First-principles data

A vacancy on the magnesium sublattice (V_{Mg}) in MgAs4 (P41212, no. 92) (defect formation energy minimized over growth conditions) was studied in r2SCAN with HSE06 band edges (remark: further charges may be stable), where its defect formation energy at the valence band maximum (q = 0) equals 2.37 eV, its defect formation energy at the valence band maximum (q = -1) equals 2.53 eV and its defect formation energy at the valence band maximum (q = -2) equals 3.02 eV.
a (010)-oriented CsTmZnTe3 surface (Cmcm, no. 63) (outermost layer half a plane of Cs, subsurface half a plane of Cs and 2 Te, from the bulk band edges) was studied in r2SCAN+rVV10 (remark: 4f levels left out), where its surface electron affinity equals 0.9 eV.
K3AlF6 (Fm-3m, no. 225) (+2% (001) biaxial strain) was studied in evGW@r2SCAN, where its computed band gap Eg equals 11.7 eV.
Within r²SCAN, Au2ZnSb (R-3m, no. 166) is found to have a ħω_p of 8.05 eV, an rms band velocity at the Fermi level of 11.2 ×10⁵ m/s, a ρλ of 8.83 ×10⁻¹⁶ Ω m², a lowest plasma frequency ωp of 7.58 eV, a plasma frequency along the direction where it is highest of 8.91 eV and an electrical resistivity times electron mean free path (ρ·λ) for transport along the best axis of 7.36 ×10⁻¹⁶ Ω m².
Experimentally, unstrained FeB (Pnma) has an ordered moment of 1.1 μB (for Fe, 4 K, magnetisation). FeB (Cmcm, no. 63) (+1.2% (001) biaxial strain) was studied in r2SCAN+rVV10, where its D(E) averaged from about 0.2 eV below to about 0.2 eV above EF equals 0.472 states/eV per atom, its average Fermi velocity equals 3.798 10⁵ m/s, its spin polarisation of the electronic states near the Fermi level equals -48.63 %, its highest spin moment of any atom equals 2.076 Bohr magnetons, its E(ε) − E(0) equals 3.709 meV/atom and its direction-averaged in-plane stress σip (positive for tension) equals 6.120 GPa.
a bilayer with MoSSe on top of ZrSe2 was studied in r2SCAN+rVV10 with HSE06 band edges, where its conduction-band offset (MoSSe minus ZrSe2) equals 1.22 eV.
Within r²SCAN, ScZr2Zn2 (Cmcm, no. 63) is found to have a minimum Zr–Zn interatomic distance of 2.80 Å and a minimum Sc–Zn interatomic distance of 2.88 Å.
Sc2RuGa (P4/mmm, no. 123) was studied in r²SCAN, where its elastic stiffness constant C11 equals 206 GPa, its elastic stiffness constant C12 equals 72.5 GPa, its elastic stiffness constant C13 equals 82.7 GPa, its elastic stiffness constant C33 equals 142 GPa, its elastic stiffness constant C44 equals 74.1 GPa and its elastic stiffness constant C66 equals 68.5 GPa.
Within r²SCAN, RaMn2N2 (I4/mmm, no. 139) is found to have a formation enthalpy of -0.6 eV per atom.
Within r2SCAN shifted to the HSE06 gap, Ba2MoO5 (P1, no. 1) is found to have a static refractive index n(0) of 1.89, an electronic contribution to the dielectric constant of 3.58, a refractive index at 589 nm of 1.94, a long-wavelength birefringence of 0.067, a refractive-index anisotropy at 589 nm of 0.077 and a V-number of 27.
NiAgCu2In2 (P3m1, no. 156) was studied in HSE, where its formation enthalpy equals -0.1 eV per atom.
Within r²SCAN, MnAu2Zn3 (Cmmm, no. 65) is found to have a B0 of 120 GPa.
AgCuBr4 (C2/c, no. 15) was studied in r2SCAN+rVV10, where its mdh* equals 3.5 m0, its valence-band effective DOS at 300 K equals 1.7e+20 cm⁻³ and its valence-band separation Ev1 − Ev2 within the VBM spin channel equals 0.01 eV.
Within r²SCAN, Sr2MgIn (P4/mmm) is found to have a R at λ = 450 nm of 62 %, a R at λ = 550 nm of 64 %, a R at λ = 633 nm of 59 % and a R at λ = 650 nm of 59 %.
ScTeSe4 (C2/m, no. 12) was studied in r2SCAN+rVV10, where its N(EF) including spin-orbit coupling equals 0.45 per eV per atom.
Within HSE, a (01-12)-oriented Ca2Zr7O16 surface (R-3, no. 148) (outermost layer O, subsurface O and Zr, from the bulk band edges) is found to have a surface electron affinity of 1.5 eV.